formula	symmetry	case	functional	remark	result	experimental value
NaAuPbTe2	P2/c	-	DFT (PBEsol)	-	total (electronic + ionic) dielectric constant 21.6	-
Sn4Pb4SeSTe6	P-1	-	PET-MAD-S 1.6 (machine-learned potential)	-	lowest zone-center optical phonon frequency (negative if imaginary) -81.07 1/cm	-
a-Al0.5Ti0.5O1.07N0.46/Ge7Sn interface	-	-	dielectric-dependent PBE0	a learned potential made the glass; this method failed its lab check	calculated band-gap energy of the gate insulator 4.098 eV	-
SrTiO3 (110) on Sr2Nb2O7 (010)	-	-	r²SCAN+rVV10 with HSE06 band edges	-	band offset VBM(film) − VBM(substrate) 0.811 eV; band offset CBM(film) − CBM(substrate) 0.0944 eV	-
C4F6	R-3m	-	HSE06+D3	doubtful	directionally averaged hole effective mass (harmonic mean) 8.843 m_e	-
BiTa7O19	P-6c2	Ni on Ta's site, site 2c at 1/3 2/3 0, in the growth that favours it most	r²SCAN with HSE06 band edges	further charges may be stable	formation energy in the +1 charge state with the Fermi level at the valence band maximum 3.02 eV; formation energy in the -1 charge state with the Fermi level at the valence band maximum 5.00 eV; formation energy in the -2 charge state with the Fermi level at the valence band maximum 6.37 eV; formation energy in the -3 charge state with the Fermi level at the valence band maximum 7.88 eV	-
Zr3PtN	Cmcm	-	DFT (r2SCAN)	-	N(EF) 0.48 per eV per atom	-
AlTiTaO6	P42nm	-	DFT (r2SCAN)	-	magnetization M 0.00 Bohr magnetons per atom	-
rutile GeO2	P42/mnm	at T = 300 K	DFT (r2SCAN)	-	50% thermal conductivity accumulation frequency 133 1/cm; 90% thermal conductivity accumulation frequency 318 1/cm	-
Mg2Ni3Sn	R-3m	-	DFT (r2SCAN)	-	ωp 4.05 eV; root-mean-square Fermi velocity 4.72 ×10⁵ m/s; ρλ 15.5 ×10⁻¹⁶ Ω m²; ωp,min 3.06 eV; ħω_p (max) 5.52 eV; product of resistivity and electron mean free path along the most favourable axis 9.36 ×10⁻¹⁶ Ω m²	-
C6H6	Pbca	under biaxial strain of +2.25% in the (010) plane	r²SCAN+rVV10	doubtful	electron band mass 1.70 m_e	-
VMn6Al5	Immm	-	DFT (r2SCAN)	-	B0 91 GPa	-
MoP	P-6m2	Zn substituting for Mo, 1 in 27	vdW-DF-cx	doubtful: it includes the strain energy of another functional's geometry	ΔE_sub 3.00 eV	-
YbMg2	P63/mmc	-	DFT (r2SCAN)	-	ħΩ_p 3.7 eV; Fermi-surface rms of the electron group velocity 0.43 ×10⁶ m/s; ħω_ln 13 meV; λ-weighted rms phonon frequency √⟨ω²⟩ 18 meV; λ⟨ω²⟩ 50 meV²; energy below which phonons contribute 50% of the EPC constant λ 16 meV	-
VTi2Pt2S10	P-3m1	keeping the VSn2Pt2S10 lattice	HSE06+D3(BJ)	-	calculated VBM–CBM gap 0.18 eV	-
K5CuSb2	R-3m	-	r²SCAN+rVV10	-	average K Bader charge 0.72 e; average Cu Bader charge -0.41 e; average Sb Bader charge -1.61 e	-
InAsTe3	Pnma	-	r²SCAN+rVV10	-	theoretical density 6.04 g cm⁻³; energy above the convex hull of competing phases 66 meV/atom; energy of cohesion 2.80 eV atom⁻¹	-
Ca3V2O8(20-1) slab	C2/m	-	r²SCAN+U	-	valence band maximum below the vacuum level 5.50 eV	-
HgPbP14	Pnma	-	DFT (r2SCAN)	-	volume per atom 22.5 Å³ per atom	volume = 21.27 Å³/atom (diffraction)
double perovskite Ba2MnMoO6	Fm-3m	-	r²SCAN+U and HSE06	-	total (electronic + ionic) dielectric constant 40.0	-
CeUSb2	R-3m	-	DFT (r2SCAN)	-	mean E_vac for a set of vacancies 2.66 eV	-
Hf2Zr4C3P3	C2/c	-	DFT (r2SCAN)	-	PDOS(EF) of hafnium 5d orbitals per eV per atom of Hf 0.54; PDOS(EF) of zirconium 4d orbitals per eV per atom of Zr 0.68; PDOS(EF) of carbon 2p orbitals per eV per atom of C 0.10; PDOS(EF) of phosphorus 3p orbitals per eV per atom of P 0.18	-
CrNi3Sb4	P-3m1	-	DFT (r2SCAN)	-	magnitude of the Cr spin magnetic moment with spin-orbit coupling 3.38 μB; total spin mag. moment incl. SO coupling 3.77 μB per formula unit	-
Y6MgSn2S14	P3	-	DFT (r2SCAN)	-	ΔE_hull 31 meV/atom; energy of cohesion 5.05 eV atom⁻¹; theoretical density 4.06 g cm⁻³; formation energy E_f calculated with spin–orbit coupling (SOC) -1.813 eV atom⁻¹	-
Y6C2Te3S	C2/m	-	DFT (r2SCAN)	-	single-crystal elastic constant C44 62.6 GPa; single-crystal elastic constant C55 63.7 GPa; single-crystal elastic constant C66 59.0 GPa; single-crystal elastic constant C15 -14.1 GPa; single-crystal elastic constant C25 14.6 GPa; single-crystal elastic constant C35 0.8 GPa	-
WOF4	I4	H_i	r²SCAN+rVV10 with HSE06 band edges	further charges may be stable	ZPL (h⁺ capture at q = 0) 3.93 eV; lattice relaxation energy for hole capture by the 0 charge state 0.93 eV; mean phonon energy of the q → q + 1 hole-capture transition with q = 0 93 meV; S (Huang–Rhys, lower bound) for h⁺ capture at q = 0 10.0; classical energy barrier for hole capture by multiphonon emission at charge 0 2.41 eV; vertical emission energy for radiative hole capture by the 0 state 3.00 eV	-
C5FeO5	C2/c	under biaxial strain of +1% in the (001) plane	G0W0+BSE	-	first bright exciton energy EX 3.783 eV; BSE refractive index at 589 nm 1.706	-
Sr3ZnPtO6(10-11) slab	R-3c	outermost layer O, subsurface SrZn, from the bulk band edges	DFT (r2SCAN)	-	valence band maximum below the vacuum level 4.16 eV	-
Ti2Ni2Ga	P4/mbm	-	DFT (r2SCAN)	-	interband ε2 averaged over 800–2500 nm 38	-
La6Ir3O	Cmc21	-	DFT (r2SCAN)	-	N(EF) 0.67 per eV per atom	-
AcBiOSe2	P4/nmm	-	r²SCAN+rVV10	-	n(Ac 5f) per atom summed over filled states 0.4; centroid of the occupied Ac 5f PDOS (E_VBM = 0) -1.63 eV; n(O 2p) per atom summed over filled states 4.6; centroid of the occupied O 2p PDOS (E_VBM = 0) -1.85 eV; n(Se 4p) per atom summed over filled states 4.5; centroid of the occupied Se 4p PDOS (E_VBM = 0) -1.66 eV	-
Ta4Ir5Al	Pmmm	-	DFT (r2SCAN)	-	DOS at the Fermi level (SOC included) 0.65 per eV per atom; cohesion energy calculated with SO coupling 7.24 eV atom⁻¹	-